CuNi (I4₁/amd) by r2SCAN -> volume 10.9 Å3/atom
Pd2SnGe (P21/m) by r2SCAN -> volume 17.9 Å3/atom
LaTaO4 (Cmc21), +1.5% uniaxial strain along [100] by r2SCAN -> volume 13.8 Å3/atom; vs observed: unstrained LaTaO4 (Cmc21): volume 13.61 Å³/atom (diffraction)
Ti3PtZn2 (P-3m1) by r2SCAN -> volume 15.4 Å3/atom
CuGeO₄PbTl (P2₁/c) by r2SCAN+U -> volume 18.4 Å3/atom
HfPt3Zn2 (P-3m1) by r2SCAN -> volume 15.6 Å3/atom
BaEu₃Zn₂ (P4mm) by PET-OMat-S (machine-learned potential) -> volume 34.7 Å3/atom
Fr₄HgP₂ (R3̄m) by r2SCAN -> volume 47.4 Å3/atom
F₆Mg₂Sr (P3̄1m) by r2SCAN -> volume 13.6 Å3/atom
Cr2Mn3Al (P4/mmm), +1.5% biaxial strain in the (001) plane by LDA -> volume 11.0 Å3/atom
Cd3Mo(H2PO3)8·4H2O (P1) by r2SCAN+rVV10 -> volume 10.2 Å3/atom
B₂ClO₄Pr (P1̄) by r2SCAN -> volume 13.3 Å3/atom; vs observed: volume 13.12 Å³/atom (diffraction)